Computed values

## Ca2MgSi2O7 (P21/c)
r2SCAN results
elastic constant (C44): 44.0 GPa
elastic constant (C55): 45.7 GPa
elastic constant (C66): 46.8 GPa
elastic constant (C15): 15.9 GPa
elastic constant (C25): 11.6 GPa
elastic constant (C35): 13.3 GPa

## D022 NbPd3, neutral vacant Pd site (Va_Pd), 2b site (0, 0, 0.5), under Pd-rich conditions
r2SCAN results
unrelaxed formation energy: 1.98 eV
change of net moment: 0.0 μB

## Mo3C2 (molybdenum carbide) (Fddd), (013) surface
r2SCAN results
surface energy: 1.69 J/m²

## AlCrW2O8 (aluminum chromium tungsten oxide) (P2/c), absolute temperature 300 K
r2SCAN+U results
lattice thermal conductivity: 9.7 W/(m K)
isotopically pure lattice thermal conductivity: 9.8 W/(m K)
lattice thermal conductivity in 100 nm grains: 5.9 W/(m K)
lattice thermal diffusivity: 3.4 mm²/s
isochoric heat capacity: 2.87 MJ/(m³ K)
heat capacity weighted anharmonic linewidth percent of frequency: 1.2

## Y3CuSiS7 (P6_3), P substitutional on Si (P_Si), under the most favorable growth conditions for the defect
r2SCAN with HSE06 band edges results
remark: further charges may be stable
formation energy with Fermi level at valence band top (charge +1): -1.05 eV
formation energy with Fermi level at valence band top (charge -1): 3.42 eV
formation energy with Fermi level at valence band top (charge -2): 6.19 eV
formation energy with Fermi level at valence band top (charge -3): 8.69 eV

## GaN(11-20) (P6_3mc) on top of NdNbO4(010) (C2/c)
r2SCAN+rVV10 with HSE06 band edges results
remark: 4f levels left out
valence offset (film less substrate): 1.72 eV
conduction offset (film less substrate): -0.264 eV

## intermetallic YIn (P4/mmm)
r2SCAN results
Neel temperature: 145 K
mean field temperature: 203 K
Curie Weiss temperature: 121 K
magnon bandwidth: 645 meV

## TiS2 (titanium sulfide), nanosheet, biaxially strained in plane by +3%
LDA results
lowest optical phonon at the zone centre (negative if imaginary): 144.3 cm⁻¹

## intermetallic Y3Ni2Zn (P4/mmm)
r2SCAN results
field gradient Vzz (Ni): 0.24 ×10²¹ V/m²
field gradient's asymmetry (Ni): 0.00
quadrupole coupling size (Ni): 0.948 MHz
highest NQR line (Ni): 0.474 MHz
field gradient Vzz (Zn): 0.75 ×10²¹ V/m²
field gradient's asymmetry (Zn): 0.00

## C44H26 (P-1)
r2SCAN+rVV10 results
mean Bader charge (C): -0.03 e
mean Bader charge (H): 0.05 e

## TbN (Fm-3m), (311) surface, ending in half a plane of Tb over N, from the bulk band edges
HSE06 results
remark: 4f levels left out
surface electron affinity: 1.90 eV

## Ti2Rh3, (001) film, about 8 Å thick
MS0 results
work function: 4.32 eV

## K3Fe2O4 (potassium iron oxide) (Fdd2), absolute temperature 300 K
r2SCAN+U results
lattice thermal conductivity within one 100 nm grain (a): 1.6 W/(m K)
lattice thermal conductivity within one 100 nm grain (b): 1.7 W/(m K)
lattice thermal conductivity within one 100 nm grain (c): 1.1 W/(m K)

## intermetallic HfPd6Pt5 (Immm)
r2SCAN results
nearest neighbours (Pt–Pt): 2.74 Å
nearest neighbours (Hf–Pd): 2.77 Å
nearest neighbours (Pd–Pd): 2.77 Å
nearest neighbours (Pd–Pt): 2.77 Å

## CaYRh4 (F-43m), spin-orbit: if heavy
r2SCAN with the coupling to phonons results
Sommerfeld coefficient γ in r2SCAN, with any correction for spin-orbit coupling: 12.54 mJ/(mol K²)

## Ti4FeSb2 (titanium iron antimonide) (I4/mcm)
r2SCAN results
states at Fermi level with spin-orbit coupling: 0.56 per eV per atom

## intermetallic MgCuAu4Al2 (R-3m)
r2SCAN results
states at Fermi level with spin-orbit coupling: 0.24 per eV per atom

## Bi4GeSe7 (P-3m1)
r2SCAN+D4 results
formation energy: -0.39 eV per atom

## Y6Se2S3 (R-3m)
HSE06 results
sizes of the largest moments within atomic spheres (Y): 0.13 μB

## film of AlP(110) (F-43m) on Sr2Nb2O7(010) (Cmc2_1)
r2SCAN+rVV10 results
work of separation: 1.32 J/m²
shortest distance across: 1.88 Å
interface dipole: 2.06 eV

## Li2GeO3 (Cmc2_1)
HSE06 results
volume: 10.6 Å³ per atom
expt.: volume 10.66 Å³/atom (diffraction)

## Li2InGaTe4 (lithium indium gallium telluride) (I-4)
r2SCAN+rVV10 results
electron effective mass: 0.62 electron masses

## Co2B (cobalt boride) (I4/mcm)
OFR2 results
density of states within about 0.2 eV of the Fermi level: 0.816 states/eV per atom
spin polarisation near the Fermi level: -43.98 %
largest spin moment on one atom: 1.170 μB
expt.: ordered moment 0.764 μB (for Co, saturation magnetization)

## BiCu2AlSe4 (bismuth copper aluminum selenide) (I-42m), holes
r2SCAN with spin–orbit coupling results
remark: The undoped crystal's own electrons and holes change the coefficient by 10 μV/K or more up to 10¹⁹ per cm³ at 300 K, up to 10²⁰ at 600 K and up to 10²⁰ at 900 K, and the second set's often at heavier doping and lower temperature too. Those values hang on the gap, and on giving electrons and holes the same relaxation time. r2SCAN usually makes a gap too narrow. HSE06 gives these bands a gap of 0.38 eV
Seebeck coefficient at 600 K (doping 1e+18 per cm³): 66 μV/K
Seebeck coefficient at 600 K (doping 1e+19 per cm³): 95 μV/K
Seebeck coefficient at 600 K (doping 1e+20 per cm³): 220 μV/K
Seebeck coefficient at 600 K (doping 1e+21 per cm³): 114 μV/K